Computed values

- delafossite AgInO2 [R-3m], +1.5% (0001) biaxial strain: HSE06@PBE calculated electronic band gap 1.54 eV [expt.: unstrained AgInO2 (α, delafossite, R-3m): band gap 1.92 eV]
- ordered Hg0.5Zn0.5Se [P3m1]: Stillinger-Weber (force field) atomic volume 25.3 Å³ per atom
- AgMo [P4/nmm]: DFT-PBE atomic volume 17.1 Å³ per atom
- GaAl2P3 [I-4m2], +0.8% uniaxial strain along [001]: DFT-PBEsol calculated minimum vertical band gap 1.754 eV
- Na2Li2OSe [R3m]: DFT-PBEsol atomic volume 16.5 Å³ per atom
- hexagonal Na3Sb [P63/mmc]: DFT-HSE06 calculated smallest direct band-gap energy E_g,dir 1.04 eV [expt.: band gap 1.1 eV (α)]
- ordered In0.5Al0.5Sb [P-4m2]: DFT (LDA) formation enthalpy -0.12 eV/atom
- TiSiC2 [P-4m2]: PET-OMAD-S (machine-learned potential) lowest ω_opt(Γ) (< 0 if imaginary) 250.8 1/cm
- Re8RuAl2Si3 [P4mm]: DFT-r2SCAN energy above the lowest-energy combination of other phases 8 meV atom⁻¹, total DOS at the Fermi energy 0.29 per eV per atom
- wurtzite BP [P63mc], at 1.5 GPa: PET-OMat-S+D3(BJ) (machine-learned potential) lowest ω_opt(Γ) (< 0 if imaginary) 209.9 1/cm, lattice thermal conductivity (κ_xx + κ_yy + κ_zz)/3 at 300 K 445.5 W/(m K), κ_L (⊥ c, 300 K) 470.8 W/(m K), κ_L along the c axis at 300 K 394.8 W/(m K), isotropic average of the lattice thermal conductivity tensor at 300 K in the absence of isotopic disorder 491.5 W/(m K) [expt.: BP (F-43m) at ambient pressure: thermal conductivity 490 W/(m K) (295 K, time-domain thermoreflectance), thermal conductivity 490 W/(m K); BP (zincblende, F-43m) at ambient pressure: thermal conductivity 4.6 W/(cm K)]
- Al3C3La [Pm-3n]: DFT-r2SCAN D_calc 4.58 g/cc, energy above the lowest-energy combination of other phases 135 meV atom⁻¹, atomisation energy per atom 5.53 eV/atom
- InPtTh [Pnma]: DFT-r2SCAN bulk elastic modulus 110 GPa
- Na2O3Si [Cmc21]: a calculation of effective masses (r2SCAN on HSE06's structure, without spin-orbit coupling) effective hole mass m_h* along the direction of smallest mass 3.98 m₀, hole effective mass in the heaviest direction 5.55 m₀, separation ΔE between the top valence band and the next lower band at the hole band edge 0.00 eV, smallest vertical gap to the next band up among states near the conduction band edge 3.98 eV, minimum VB1–VB2 splitting over states near the VBM 0.00 eV
- Bi2FeNiO6 [Pc]: r2SCAN+U atomic volume 12.1 Å³ per atom
- B2La5N6 [C2/m]: r2SCAN+rVV10 highest plasma frequency ω_p in any direction 2.64 eV, ω_p,max/ω_p,mid 1.5
- Ir2Si2Th [P4/nmm]: DFT-r2SCAN D_calc 12.89 g/cc, energy above the lowest-energy combination of other phases -95 meV atom⁻¹, atomisation energy per atom 7.07 eV/atom, total DOS at the Fermi energy 0.53 per eV per atom
- CsCuNpS3 [Cmcm]: DFT-r2SCAN formation enthalpy -1.57 eV/atom
- TiMoH3 [Cmme]: DFT-r2SCAN ω_max(Γ) without LO-TO splitting 1543 1/cm, minimum optical vibrational frequency 117 1/cm, H vibrational wavenumber (in phase with its own images) 1331 1/cm
- BaFe4O8Sr [P-31m]: DFT-PBE calculated smallest direct band-gap energy E_g,dir 1.74 eV
- B4Nb3Sn [P-6m2]: PET-OMAD, quasi-harmonic to first order (on a structure that the potential relaxed and DFT didn't) orientationally averaged coefficient of linear thermal expansion α at 300 K from a machine-learned interatomic potential 7.5 10⁻⁶/K, MLIP-predicted coefficient of thermal expansion α_a at 300 K 6.2 10⁻⁶/K, α_b (300 K, MLIP) 6.2 10⁻⁶/K, linear thermal expansion coefficient α_c at 300 K calculated with a machine learning interatomic potential 10.1 10⁻⁶/K
- GdNbO4 [C2/c]: DFT-r2SCAN D_calc 6.85 g/cc, energy above the lowest-energy combination of other phases -113 meV atom⁻¹, atomisation energy per atom 7.05 eV/atom
- zinc-blende AlAs: DFT-PBE G_VRH 39.86 GPa, E_Hill 99.85 GPa, elastic stiffness coefficient c11 103.9 GPa, elastic stiffness coefficient c12 48.84 GPa, elastic stiffness coefficient c44 51.06 GPa, Poisson's ratio (Hill) 0.252 [expt.: shear modulus 42.4 GPa, Young's modulus 116 GPa, C11 119.3 GPa (zinc blende, 300 K), C12 57.2 GPa (zinc blende, 300 K), C44 57 GPa (zincblende, 298 K), Poisson's ratio 0.3 (zincblende)]
- In2Na [P63/mmc]: DFT-PBEsol bulk elastic modulus 28 GPa
- FK [Fm-3m]: DFT-PBEsol Poisson's ratio (Hill) 0.273, polycrystalline longitudinal elastic wave velocity v_l 4.755 km/s, isotropic aggregate V_S 2.658 km/s, θ_D^el 332.9 K [expt.: Poisson's ratio 0.28, longitudinal speed of sound 4.641 km/s (298 K), transverse speed of sound 2.609 km/s (rock salt, 298 K, Hill average of single-crystal constants, ultrasonic pulse), Debye temperature 336 K (cubic)]